First-principles data

With r2SCAN, we obtain for Cu4Pt5Ir [P4/mmm] a formation energy of -0.10 eV atom⁻¹. Calculations on HgH2F14As2 [P-1] with r2SCAN+rVV10 yield a V/N of 12.5 Å3/atom. As measured, HgH2F14As2 (P-1) has a volume of 13.33 Å³/atom (150 K, diffraction). Calculations on HfTi2Bi [P4/mmm] with r2SCAN yield a formation energy of -0.14 eV atom⁻¹. With r2SCAN+rVV10, we obtain for Y2ZnSe4 [Fd-3m] a bulk modulus B of 63 GPa. With r2SCAN, we obtain for ordered In0.8Al0.2P0.6As0.4 [R3m] a lowest zone-center optical phonon frequency (negative if imaginary) of 35.63 cm^-1, an orientation-averaged phonon thermal conductivity at 300 K of 19.69 W m-1 K-1, a phonon thermal conductivity κph in the plane normal to c at 300 K of 21.58 W m-1 K-1, a lattice thermal conductivity in the c direction at 300 K of 15.90 W m-1 K-1 and an average κL at 300 K (isotopically pure) of 19.73 W m-1 K-1. With HSE06, we obtain for F on O's site next to In on Sn's site in alpha-SnO [P4/nmm] a net magnetic moment of the defect with charge 0 of 0 μ_B. With r2SCAN+rVV10, we obtain for molybdenum monoboride (110) with a silver(111) overlayer a work of separation W_sep of 2.30 J/m2, an interfacial work of adhesion (bounded above by 2γ of the metal) of 2.30 J/m2, a contact angle θ of 31 deg and a metal–substrate distance of 1.91 Å. With r2SCAN+rVV10, we obtain for SnBeAg2Se4 [I-4] a n(Ag 4d) per atom summed over filled states of 9.8, an occupied Ag 4d band center relative to the valence band maximum of -3.23 eV, a n(Sn 5s) per atom summed over filled states of 1.3, an occupied Sn 5s band center relative to the valence band maximum of -8.15 eV, a n(Sn 5p) per atom summed over filled states of 2.0 and a n(Se 4p) per atom summed over filled states of 4.6.